Simulation summary

- Tb2W2Si2C in C2/m: r2SCAN (remark: 4f levels left out) calculated energy gap 0.00 eV
- rock-salt MnO in Fm-3m, double counting: following, kelvin: 600: PBEsol+DMFT at 600 K, paramagnetic E_g (DMFT, paramagnetic) 3.0 eV, largest PM-state long-lived site magnetic moment along one axis calculated with DMFT 4.8 μ_B, largest equal-time local moment ⟨m_z²⟩^(1/2) from dynamical mean-field theory (DMFT) 4.85 μ_B [experimental value: MnO (Fm-3m): band gap = 3.9 eV]